Simulation summary

PBEsol+DMFT predicts that tetragonal spinel ZnV2O4 has a largest local d moment surviving at long times in the paramagnet of 1.890 Bohr magnetons and a largest instantaneous d-shell moment m_inst of 2.131 Bohr magnetons.

PET-OMat-S (machine-learned potential) gives Ba2GaAl intermetallic (No. 160) ((0001) plane strained biaxially by +1.5%) a lowest zone-center optical phonon frequency (negative if imaginary) of 48.79 cm⁻¹.

r²SCAN predicts that Mo5B3 (molybdenum boride) (No. 140) has a free-carrier plasma energy without interband screening of 5.67 eV, a smallest principal Drude plasma energy ħω_p of 5.47 eV, a localized surface plasmon resonance quality factor −ε1/ε2 at 633 nm of 0.42, a total solar absorptance of an opaque surface of 33 %, a daylight transmission at 10 nm thickness of 26 % and a spectral width of the hyperbolic regime of 0.00 eV.

r2SCAN+rVV10 with HSE06 band edges gives Se_Br in CsNb4Br11 (cesium niobium bromide) (No. 51) (Wyckoff 4j, x = 0.09, y = 0.5, z = 0.22) a full width at half maximum of the emission band at room temperature for hole capture at charge -1 of 0.29 eV.

Measurements on K2Ca(CO3)2 (R-3m) find a bulk modulus of 46.9 GPa (single crystal, 295 K, single-crystal and powder synchrotron XRD in a diamond anvil cell). vdW-DF3-opt2 predicts that buetschliite (K2Ca(CO3)2) has a bulk modulus K of 54 GPa.

Measurements on NaHSe (II, R-3m) find a formation enthalpy of -27.8 kcal/mol. r²SCAN gives sodium hydrogen selenide (No. 166) an E_form of -0.7 eV atom⁻¹.

r2SCAN+rVV10 predicts that amorphous Zr83Si17 oxide (remark: a learned potential made the glass) has a Cahill-Pohl lower limit to the thermal conductivity at room temperature of 1.1 W m-1 K-1, a high-T Cahill-Watson-Pohl minimum thermal conductivity of 1.3 W m-1 K-1, a longitudinal speed of sound of 6.03 km/s and a transverse sound velocity of 3.10 km/s.

Experiment gives K2Mg(CO3)2 (R-3m) a bulk modulus of 57 GPa (single crystal, synchrotron single-crystal XRD in a diamond-anvil cell). AFQMC, under hydrostatic pressure gives potassium magnesium carbonate (No. 166) (at the r2SCAN geometry) (remark: in a supercell of 11 atoms, carried to the infinite crystal by the RPA) a bulk modulus K of 56 GPa.